r2SCAN+rVV10 with HSE06 band edges predicts that I4/mcm Zr2Ni(101) on 4H SiC(11-20) (remark: this method failed a lab check: a barrier's change between two metals on one substrate) has an n-SBH of 1.48 eV and a p-SBH of 1.66 eV.

r2SCAN gives the Ti-Cu-In compound Ti$_2$Cu$_2$In [P4/mbm, tetragonal] a shear modulus G of 70.7 GPa, a Young's modulus E of 179 GPa, a Poisson's ratio of 0.27, a crystallographic density D$_x$ of 7.19 g/cm^3, a K of 128 GPa and an A^U of 0.43.

r2SCAN gives Ca10Al6Ge9 [R-3m] an average Bader charge of Ca of 1.36 e, an average Bader charge of Al of 1.31 e and an average Bader charge of Ge of -2.38 e.

r2SCAN predicts that ScRu2Si2 [Pbcm] has a first-neighbor distance r(Ru–Si) of 2.32 Å and a first-neighbor distance r(Sc–Si) of 2.72 Å.

r2SCAN+rVV10 predicts that potassium thulium bismuth telluride (K$_3$Tm$_2$BiTe$_6$) [C2/m, monoclinic] has an effective mass of electrons of 1.00 m₀.

r2SCAN predicts that the Sc-Ni-Sn compound Sc$_2$Ni$_2$Sn [Cmmm, orthorhombic] has a volume of 17.3 A^3/atom. In experiments on Sc2Ni2Sn (P4/mbm), the volume is 17.00 Å³/atom (diffraction).

r2SCAN gives hafnium sulfide (HfS) [I4$_1$md, tetragonal] a band gap pressure coefficient of -7.1 meV/GPa, a calculated dE_g/d ln V of 1.14 eV, a calculated a$_V$ (lowest direct gap) of 1.09 eV and a K of 161 GPa.

r2SCAN predicts that the Sr-Sc-Mg compound SrSc$_2$Mg$_9$ [R$\bar{3}$m, rhombohedral] has a volume of 25.4 A^3/atom.

r2SCAN predicts that the Y-Ni-Pd-Ga compound Y$_2$Ni$_3$PdGa$_4$ [P$\bar{4}$m2, tetragonal] has a bare conduction-electron plasma energy E$_p$ of 4.36 eV, a minimum unscreened ħω_p over polarizations of 3.15 eV, a lowest plasmon energy of 14.09 eV, a plasmonic FOM (−Re ε/Im ε) at 633 nm of 0.40, an absorptance averaged over the solar spectrum in the opaque limit of 36 % and a T$_{vis}$ of a 10 nm film of 31 %.

r2SCAN gives AgTaWO6 [P-31c] a stiffness matrix element C$_{11}$ of 228 GPa, a stiffness matrix element C$_{12}$ of 148 GPa, a stiffness matrix element C$_{13}$ of 35.6 GPa, a stiffness matrix element C$_{33}$ of 64.4 GPa, a stiffness matrix element C$_{44}$ of 13.5 GPa and a stiffness matrix element C$_{15}$ of 0.8 GPa.

HSE06 gives AgBiGe$_2$O$_6$ [C2/c, monoclinic] a calculated smallest direct band-gap energy E$_g$,dir of 3.90 eV, a calculated energy gap including spin-orbit interaction of 3.40 eV and a calculated smallest same-k valence-to-conduction gap with SOC of 3.56 eV.

r2SCAN predicts that ScCo4Pd [F-43m] (remark: metallic, and in good metals electrons carry most of the heat) has a B/G of 2.44, a longitudinal sound velocity v$_L$ of 5.61 km/s, a shear wave velocity of 2.89 km/s, an average sound velocity of 3.23 km/s, a Debye temperature of 409 K and a minimum lattice thermal conductivity of 1.1 W/(m K).